DFT results

Ti3Ni4 (space group P-6m2) by r2SCAN → total magnetic moment per atom 0.09 μB per atom
Sn4Ge3Si5 (space group Cm, monoclinic), +3% (100) biaxial strain by HSE06+D3(BJ) (remark: doubtful: the step to a band edge, which was taken from another method's bands, may not hold here) → calculated band gap E_g 0.00 eV
ZrGeSi2O8 (space group C2, monoclinic), ε_biax = -4.5% in the (100) plane, all other strains zero by rigid-ion Morse (force field) → strain energy 2.812 meV atom⁻¹, average of the two in-plane principal stresses (tension taken as positive) -0.707 GPa
LiGaCl4 (space group P2_1/c, monoclinic) by r2SCAN → calculated band gap E_g 5.19 eV
ordered PbS0.5Se0.5 (space group P3m1, trigonal) by MACE-MPA-0 (machine-learned potential) → elastic modulus C44 17.58 GPa, Poisson's ratio (Hill) 0.284, isotropic aggregate V_P 2.613 km s⁻¹, polycrystalline shear wave velocity 1.435 km s⁻¹, Debye temperature (elastic) 154.1 K
Sr2BN2I (space group R-3m, rhombohedral) by HSE06 → calculated band gap E_g 3.60 eV
Cs2PdCl4(101) surface (space group I4/mmm, tetragonal) by r2SCAN+rVV10 → VBM depth below vacuum 5.69 eV
CdTe, doped with 10^19.9 cm⁻³ Na and 10^17.2 cm⁻³ Cl, grown at 650 °C with anion share 1 by VASP (PBEsol) → log10 of the free hole concentration p in cm⁻³ 19.10, base-10 logarithm of the compensating charge per cubic centimeter 18.98, solid solubility as log10(atoms/cm³) 14.63, chemical potential excess over saturation 0.217 eV
Si:Ga ([Ga] = 10^17 cm⁻³) grown at 1200 °C by VASP (PBEsol with hybrid band edges) → log10 of the free hole concentration p in cm⁻³ 16.97, acceptor energy level 0.0431 eV, chemical potential excess over saturation -1.14 eV
AlB3O6 (space group C2, monoclinic) by r2SCAN → total magnetic moment per atom 0.00 μB per atom
Li5Ir2P (space group P4/mmm, tetragonal), without spin polarization by r2SCAN → formation energy -0.28 eV/atom
hexagonal InN, under 6 GPa pressure by PBEsol → elastic modulus C44 45.71 GPa, Poisson's ratio (Hill) 0.357, isotropic aggregate V_P 5.662 km s⁻¹, polycrystalline shear wave velocity 2.670 km s⁻¹, Debye temperature (elastic) 363.6 K; vs experiment: InN (P63mc): C44 = 55 GPa (film, grazing-incidence inelastic x-ray scattering); InN (P63mc) at ambient pressure: Debye temperature = 660 K (298 K)